First-principles data

Li₃Ga₃As₄O₁₂ (space group I4̄3d, #220) by r²SCAN, harmonic, at constant volume -> lattice specific heat at 298 K in the harmonic approximation (r2SCAN) 416 J/(mol K)
amorphous Ti50Zr36Si14 oxide by r²SCAN+rVV10 (remark: a learned potential made the glass) -> vibrational entropy at 300 K 2.07 k_B per atom, phonon zero-point energy 76.7 meV atom⁻¹
amorphous Si30Te50S20 by r²SCAN+rVV10 (remark: a learned potential made the glass) -> vibrational entropy at 300 K 4.52 k_B per atom, phonon zero-point energy 36.8 meV atom⁻¹
Nb₃AlC (space group Pm3̄m, #221) by PBEsol+DMFT -> γ 20.840 mJ/(mol K²)
SrNi₄Sb₂ (space group R3̄m, #166) by r2SCAN -> energy above the convex hull 34 meV atom⁻¹, atomization energy per atom 4.02 eV/atom, DOS at the Fermi level 0.51 per eV per atom, bare Sommerfeld coefficient 8.47 mJ/(mol K²), ρ 7.48 g/cm3, formation energy with SOC -0.373 eV/atom
Ga₂N (space group C222₁, #20) by PET-MAD, harmonic, at constant volume, on a structure that the potential relaxed and DFT didn't -> harmonic vibrational heat capacity at T = 298 K using a machine-learning force field (MLFF) 59.1 J/(mol K)
TiIrCo2 (space group P4/mmm) by PBEsol+DMFT -> γ 15.300 mJ/(mol K²)
SrAu₆Si₂ (space group P4/mmm, #123) by r2SCAN -> energy above the convex hull 19 meV atom⁻¹, atomization energy per atom 3.84 eV/atom, DOS at the Fermi level 0.26 per eV per atom, bare Sommerfeld coefficient 5.40 mJ/(mol K²), ρ 12.94 g/cm3, formation energy with SOC -0.329 eV/atom
NiPt₃ (space group Pmm2, #25) by r2SCAN -> energy above the convex hull 93 meV atom⁻¹, atomization energy per atom 5.43 eV/atom, DOS at the Fermi level 1.12 per eV per atom, bare Sommerfeld coefficient 10.60 mJ/(mol K²), ρ 18.41 g/cm3, formation energy with SOC -0.002 eV/atom
MgZr3N (space group Pm-3m), element: Zr by r²SCAN, harmonic -> high-to-low edge ratio of the lowest-lying vibrational band gap at the r2SCAN level (1 if no gap opens) 1.77, zero-point energy (r2SCAN) 44.2 meV atom⁻¹, r²SCAN-calculated S_vib at 298 K 137.5 J/(mol K), centroid of the Zr-projected phonon DOS calculated with r2SCAN 155 1/cm, Zr-sublattice mean force constant at the r2SCAN level 158 N/m, one-dimensional root-mean-square displacement of zirconium at 0 K from r2SCAN 0.0377 Å
TaCuZn₂, (110) thin film, approx. thickness 8 Å, Co instead of the outermost Cu by PBEsol+DMFT -> γ 23.820 mJ/(mol K²)
Sc₆Ru₃Pt₂ (space group Immm, #71) by PBEsol+DMFT -> γ 15.49 mJ/(mol K²)
La₂NiCuGe₄ (space group Amm2, #38) by r2SCAN -> energy above the convex hull 0.0 meV atom⁻¹, atomization energy per atom 4.74 eV/atom, DOS at the Fermi level 0.28 per eV per atom, bare Sommerfeld coefficient 5.36 mJ/(mol K²), ρ 7.28 g/cm3
pyrochlore Ho₂Pt₂O₇, element: Ho by r²SCAN, harmonic, at constant volume -> lattice specific heat at 298 K in the harmonic approximation (r2SCAN) 205 J/(mol K)
YFe₂Ge₂ (space group I4/mmm, #139) by r2SCAN -> energy above the convex hull 0.0 meV atom⁻¹, atomization energy per atom 4.72 eV/atom, DOS at the Fermi level 0.32 per eV per atom, bare Sommerfeld coefficient 3.80 mJ/(mol K²), ρ 6.88 g/cm3; vs expt.: Sommerfeld coefficient 100 mJ/(mol K²) (roughly)
Y₃Ag₄Si₄ (space group Immm, #71) by r2SCAN -> energy above the convex hull 45 meV atom⁻¹, atomization energy per atom 4.36 eV/atom, DOS at the Fermi level 0.37 per eV per atom, bare Sommerfeld coefficient 9.7 mJ/(mol K²), ρ 6.17 g/cm3